Computed values

When PdTiAs [P-62m, no. 189] is calculated with r²SCAN, the volume is 15.8 Å³/atom.
We ran r²SCAN on SrZnPd2Ga [I-4m2] and found that its volume is 20.1 Å³/atom.
When Co2Ta4C [Fd-3m, no. 227] is calculated with r²SCAN, the volume is 14.0 Å³/atom.
When VSCl [C2/m] is calculated with r²SCAN+rVV10, the volume is 20.0 Å³/atom.
We ran r²SCAN on Ho5SiS5 [Cm] and found that its volume is 23.3 Å³/atom.
We ran r²SCAN on GaTh2 [I4/mcm, no. 140] and found that its volume is 27.8 Å³/atom. In experiments on GaTh2 (I4/mcm), the volume is 27.75 Å³/atom (diffraction).
We ran r²SCAN on Cu2CaSi [R3m, no. 160] and found that its volume is 18.3 Å³/atom.
We ran r²SCAN+U+rVV10 on TlAg2MoCl6 [R-3] and found that its volume is 27.0 Å³/atom.
When Ti2YN3 [I4/mmm, no. 139] (at 3 GPa) is calculated with HSE, the volume is 11.0 Å³/atom.
We ran r²SCAN+D3(BJ) on β-HgS and found that its volume is 25.8 Å³/atom. When it is measured, the volume is 25.05 Å³/atom (diffraction).
When C12H8CoN10 [C2/m, no. 12] is calculated with r²SCAN+rVV10, the volume is 11.4 Å³/atom. When it is measured, the volume is 12.21 Å³/atom (293 K, diffraction).
When Mn2Li2N3 [C2/m, no. 12] is calculated with r²SCAN, the volume is 10.5 Å³/atom.